Simulation summary

Calculations on NbIr (space group Pmma) with vdW-DF3-opt2 yield a near-Fermi-level density of states (DOS, window half-width ≈ 0.4 eV) of 0.864 states/eV per atom.

With r2SCAN+U+rVV10, we obtain for Cl₉Cr₂Cs₃Na (space group P-3m1) a magnetic moment of 0.47 μB per atom.

Calculations on Co₂Ni₃Pt (space group Amm2) with PET-OMat-S (machine-learned potential) yield a lowest q = 0 optical phonon frequency ν_opt (minus sign if imaginary) of 84.33 cm^-1.

With DFT (r2SCAN), we obtain for Nb₃Sn₂V₃ (space group Pmm2) a magnetisation μ_0M of 0.015 T and a P(E_F) of 6 %.

With DFT (r2SCAN), we obtain for Sc12MgAl3 (space group P4/mmm) a mean atomic volume of 22.5 Å³ per atom.

With r2SCAN+D3(BJ), we obtain for AsHgSbSr₂(100) (space group Cmc2₁) (9.2 Å slab) a conduction band minimum below the vacuum level of 2.78 eV.

Calculations on AtLuTe (space group Pmmn) with r2SCAN+rVV10 yield a per-atom electron population of the occupied Lu(5d) states of 1.9, a per-atom electron population of the occupied Lu(4f) states of 14, a DOS-weighted average of E − E_VBM over occupied Lu 4f states of -5.11 eV, a per-atom electron population of the occupied Te(5s) states of 1.7, a DOS-weighted average of E − E_VBM over occupied Te 5s states of -10.59 eV and a per-atom electron population of the occupied Te(5p) states of 4.6.

Calculations on the Td-WTe₂(001)/cubic PbTiO₃(110) interface with r2SCAN+rVV10 (remark: this method failed a lab check: work of separation) yield a work of separation per unit area of 0.373 J/m^2.

With DFT (r2SCAN), we obtain for Ag₂BaPt (space group R3m) an avg. Bader charge (Ba) of 1.32 e, an avg. Bader charge (Pt) of -0.94 e and an avg. Bader charge (Ag) of -0.19 e.

Calculations on CuGa₅Y (space group P4/mmm) with r2SCAN+rVV10+SOC yield a near-Fermi-level density of states (DOS, window half-width ≈ 0.2 eV) of 0.350 states/eV per atom.

Calculations on Y2Te4SO14 (space group P-1) with DFT (r2SCAN) yield a formation energy of -1.92 eV/atom.

Calculations on Li6NBr3 (space group P21/c) with DFT (r2SCAN) yield a formation energy of -1.23 eV/atom.

With DFT (r2SCAN), we obtain for Sc4MgRh3 (space group P4/mmm) a DOS at the Fermi level of 0.70 per eV per atom.

Calculations on Ag₄Ga₂Mg₃ (space group C2/m) with DFT (r2SCAN) yield a L* of 87, a CIELAB a* of -1, a b* coordinate in CIELAB colour space of -4 and a CIELAB chroma C* of 4.

Calculations on SO3 (space group P21/c) (+2% biaxial strain in the (010) plane) with HSE06+D3(BJ) (remark: without LO-TO splitting) yield a highest optical phonon frequency at Γ of 1561 cm^-1.

When Co3FeN (Pm-3m) is measured, the ordered moment is 1.62 μB (film, 10 nm, for Co, 300 K, XMCD). With DFT (r2SCAN), we obtain for antiperovskite Co₃FeN an on-site magnetic moment m_Fe of 3.29 μB, an on-site magnetic moment m_Co of 1.56 μB and an on-site magnetic moment m_N of 0.16 μB.

With DFT (r2SCAN), we obtain for IrN₂ (space group P2₁/c) (+2.4% uniaxial deformation along [010], cell otherwise fixed) an E_strained − E_unstrained of 13.23 meV atom⁻¹ and a uniaxial stress (tension positive) of 18.55 GPa.

Calculations on AgAu₃₁S₁₆(01-12) (space group R-3m) with DFT (r2SCAN) (remark: perhaps lowered by a distortion) yield a surface energy of 0.49 J/m^2.

Calculations on ClF₆Np₂ (space group Immm) with r2SCAN+U yield a magnetisation μ_0M of 0.58 T and a P(E_F) of 100 %.

With DFT (r2SCAN), we obtain for La₄PdSn₈ (space group Pmm2) an elastic modulus c44 of 36.4 GPa, an elastic modulus c55 of 37.6 GPa and an elastic modulus c66 of 46.7 GPa.

With DFT (r2SCAN), we obtain for HfO₄Sr₂ (space group P4₂/ncm) a mean atomic volume of 15.2 Å³ per atom.

Calculations on the (Y_Ca–Hᵢ) defect complex in CaF₂ (space group Fm-3m) with PBE0 (remark: the host may rearrange around Y_Ca–H_i(-1); the host may rearrange around Y_Ca–H_i(-2)) yield a (-1/-2) thermodynamic transition level above the valence band edge of 9.81 eV.

Calculations on Ce₂MgRb₂S₆ (space group C2/m) with hybrid DFT (HSE06) yield a calculated E_g (direct) of 2.56 eV and a calculated energy gap including spin-orbit interaction of 2.46 eV.

Calculations on Li₄P₂PdS₈ (space group P-1) with DFT (r2SCAN) yield a conduction-band effective mass of 2.80 m0.